Computed values

Compound  Space group  System  experiment  Functional  Result
Ce3CuGeS7  P63  at 300 K  -  DFT (r2SCAN)  lattice component of thermal conductivity (κ_l) 2.3 W m⁻¹ K⁻¹; monoisotopic lattice thermal conductivity 2.3 W m⁻¹ K⁻¹; lattice contribution to the thermal conductivity with 100 nm grains 1.4 W m⁻¹ K⁻¹; lattice thermal diffusivity 1.3 mm²/s; volumetric specific heat at constant volume 1.70 MJ/(m³ K); heat-capacity-weighted anharmonic phonon linewidth as a percentage of frequency 1.7
FeAsSe  P21/c  at 600 K  -  DFT (r2SCAN)  lattice component of thermal conductivity (κ_l) 12 W m⁻¹ K⁻¹; monoisotopic lattice thermal conductivity 12 W m⁻¹ K⁻¹; lattice contribution to the thermal conductivity with 100 nm grains 8.4 W m⁻¹ K⁻¹; lattice thermal diffusivity 4.7 mm²/s; volumetric specific heat at constant volume 2.57 MJ/(m³ K); heat-capacity-weighted anharmonic phonon linewidth as a percentage of frequency 0.60
Nb2CrO6  C2/c  at 300 K  -  r2SCAN+U  lattice component of thermal conductivity (κ_l) 5.4 W m⁻¹ K⁻¹; monoisotopic lattice thermal conductivity 5.4 W m⁻¹ K⁻¹; lattice contribution to the thermal conductivity with 100 nm grains 4.0 W m⁻¹ K⁻¹; lattice thermal diffusivity 2.3 mm²/s; volumetric specific heat at constant volume 2.39 MJ/(m³ K); heat-capacity-weighted anharmonic phonon linewidth as a percentage of frequency 1.9
ordered LaIn0.5Ga0.5O3  P21/c  at 300 K  -  DFT (r2SCAN)  lattice component of thermal conductivity (κ_l) 4.3 W m⁻¹ K⁻¹; monoisotopic lattice thermal conductivity 4.3 W m⁻¹ K⁻¹; lattice contribution to the thermal conductivity with 100 nm grains 3.0 W m⁻¹ K⁻¹; lattice thermal diffusivity 1.6 mm²/s; volumetric specific heat at constant volume 2.63 MJ/(m³ K); heat-capacity-weighted anharmonic phonon linewidth as a percentage of frequency 3.1
Y2Si2O7  P21/m  at 300 K  Y2Si2O7 (C2/m): thermal conductivity = 6.3 W/(m K) (polycrystal, 295 K, steady-state thermoreflectance)  DFT (r2SCAN)  κ_lat (a axis) 7.1 W m⁻¹ K⁻¹; lattice contribution to the b-axis thermal conductivity 8.1 W m⁻¹ K⁻¹; lattice thermal conductivity along the c axis 7.2 W m⁻¹ K⁻¹
SrLiP  P63/mmc  at 300 K  -  DFT (r2SCAN)  lattice component of thermal conductivity (κ_l) 3.6 W m⁻¹ K⁻¹; monoisotopic lattice thermal conductivity 3.6 W m⁻¹ K⁻¹; lattice contribution to the thermal conductivity with 100 nm grains 2.5 W m⁻¹ K⁻¹; lattice thermal diffusivity 2.1 mm²/s; volumetric specific heat at constant volume 1.67 MJ/(m³ K); heat-capacity-weighted anharmonic phonon linewidth as a percentage of frequency 2.3
SnSrB2S6  R-3  at 300 K  -  DFT (r2SCAN)  κ_lat (a axis) 1.6 W m⁻¹ K⁻¹; lattice contribution to the b-axis thermal conductivity 1.6 W m⁻¹ K⁻¹; lattice thermal conductivity along the c axis 1.1 W m⁻¹ K⁻¹
Mg2BaSe3  Immm  at 600 K  -  r2SCAN+rVV10  lattice component of thermal conductivity (κ_l) 1.2 W m⁻¹ K⁻¹; monoisotopic lattice thermal conductivity 1.2 W m⁻¹ K⁻¹; lattice contribution to the thermal conductivity with 100 nm grains 0.97 W m⁻¹ K⁻¹; lattice thermal diffusivity 0.76 mm²/s; volumetric specific heat at constant volume 1.56 MJ/(m³ K); heat-capacity-weighted anharmonic phonon linewidth as a percentage of frequency 7.1
WScN3  P21/m  at 300 K  -  DFT (r2SCAN)  lattice component of thermal conductivity (κ_l) 16 W m⁻¹ K⁻¹; monoisotopic lattice thermal conductivity 16 W m⁻¹ K⁻¹; lattice contribution to the thermal conductivity with 100 nm grains 8.1 W m⁻¹ K⁻¹; lattice thermal diffusivity 7.3 mm²/s; volumetric specific heat at constant volume 2.14 MJ/(m³ K); heat-capacity-weighted anharmonic phonon linewidth as a percentage of frequency 1.4
Ba3Si2B6O16  P-1  at 300 K  -  DFT (r2SCAN)  lattice component of thermal conductivity (κ_l) 3.5 W m⁻¹ K⁻¹; monoisotopic lattice thermal conductivity 3.5 W m⁻¹ K⁻¹; lattice contribution to the thermal conductivity with 100 nm grains 2.7 W m⁻¹ K⁻¹; lattice thermal diffusivity 1.6 mm²/s; volumetric specific heat at constant volume 2.11 MJ/(m³ K); heat-capacity-weighted anharmonic phonon linewidth as a percentage of frequency 1.6
CaCrF5  C2/c  at 300 K  -  r2SCAN+U  κ_lat (a axis) 3.6 W m⁻¹ K⁻¹; lattice contribution to the b-axis thermal conductivity 2.1 W m⁻¹ K⁻¹; lattice thermal conductivity along the c axis 3.4 W m⁻¹ K⁻¹
PbSr4I4  C2/m  at 300 K  -  r2SCAN+rVV10  κ_lat (a axis) 0.61 W m⁻¹ K⁻¹; lattice contribution to the b-axis thermal conductivity 1.3 W m⁻¹ K⁻¹; lattice thermal conductivity along the c axis 0.89 W m⁻¹ K⁻¹
TaIrO4  I41md  at 600 K  -  DFT (r2SCAN)  κ_lat (a axis) 6.8 W m⁻¹ K⁻¹; lattice contribution to the b-axis thermal conductivity 6.8 W m⁻¹ K⁻¹; lattice thermal conductivity along the c axis 5.8 W m⁻¹ K⁻¹
BaTm2Se4  Pnma  at 600 K  -  r2SCAN+rVV10  κ_lat (a axis) 1.0 W m⁻¹ K⁻¹; lattice contribution to the b-axis thermal conductivity 2.0 W m⁻¹ K⁻¹; lattice thermal conductivity along the c axis 1.1 W m⁻¹ K⁻¹
AsI3  R-3  at 300 K  -  r2SCAN+rVV10  lattice component of thermal conductivity (κ_l) 0.59 W m⁻¹ K⁻¹; monoisotopic lattice thermal conductivity 0.59 W m⁻¹ K⁻¹; lattice contribution to the thermal conductivity with 100 nm grains 0.52 W m⁻¹ K⁻¹; lattice thermal diffusivity 0.55 mm²/s; volumetric specific heat at constant volume 1.08 MJ/(m³ K); heat-capacity-weighted anharmonic phonon linewidth as a percentage of frequency 3.6
CeLi2P2  P-3m1  at 300 K  -  DFT (r2SCAN)  lattice component of thermal conductivity (κ_l) 9.6 W m⁻¹ K⁻¹; monoisotopic lattice thermal conductivity 9.7 W m⁻¹ K⁻¹; lattice contribution to the thermal conductivity with 100 nm grains 5.3 W m⁻¹ K⁻¹; lattice thermal diffusivity 5.2 mm²/s; volumetric specific heat at constant volume 1.84 MJ/(m³ K); heat-capacity-weighted anharmonic phonon linewidth as a percentage of frequency 1.2